Simulation summary

In experiments on HgS (F-43m), the density is 7730 kg/m³ (β, 298 K) and the cohesive energy is 95 kcal/mol (four-coordinate structure). β-HgS was studied in DFT (r2SCAN), where its volumetric mass density equals 7.42 g/cm³, its formation energy ΔE_cp relative to the most competing phases equals 31 meV atom⁻¹ and its E_coh equals 1.92 eV/atom.
Experimentally, Na2SeO3 (P21/c) has a volume of 14.03 Å³/atom (293 K, diffraction). Na2SeO3 in P63, no. 173 was studied in DFT-PBE, where its volume equals 14.6 Å3/atom.
Ge2ON2 in Cmc21, no. 36 was studied in DD-r2SCANH with spin-orbit coupling, where its computed E_g equals 5.59 eV.
Within DFT (r2SCAN), AgCr3V2S8 in Cm (remark: the magnetic order is undecided) is found to have a net magnetization of 0.50 μB/atom.
SrPb(TeO3)2 in P1, no. 1 was studied in DFT (r2SCAN), where its net magnetization equals 0.00 μB/atom.
Au2AgSn in P-6m2, no. 187 was studied in r2SCAN+rVV10+SOC, where its volume equals 21.1 Å3/atom.
Within Boltzmann equation in PET-MAD, on a structure that the potential relaxed and DFT didn't, RbBaI3 in Pnma (temperature: 250) is found to have a wave-like tunneling fraction of κ_L at 250 K from the Boltzmann transport equation with a machine learning potential of 25 %, a Γ_4ph/Γ_total of heat-carrying modes (250 K, BTE, ML potential) of 13 % and a thermal-conductivity-weighted median phonon mean free path at 250 K from the BTE with a machine-learning interatomic potential of 6.7 nm.
Rb2VO2(AsO4) in C2, no. 5 was studied in DFT (r2SCAN), where its net magnetization equals 0.00 μB/atom.
alumotantite (AlTaO4) was studied in DD-r2SCANH with spin-orbit coupling, where its excess of the smallest direct bandgap over the fundamental bandgap at the DD-r2SCANH level equals 0.04 eV.
ThNb2Ge2C in P4/mmm, no. 123 was studied in r2SCAN+rVV10, where its E_form equals -0.64 eV/atom.
Within hybrid DFT (HSE06), CuMg3AlS5 in P3m1, no. 156 is found to have a net magnetization of 0.00 μB/atom.
Within DFT-PBE, Cr3VN4 in P-6m2, no. 187 is found to have a modulus of rigidity of 242 GPa and a Young's modulus E of 589 GPa.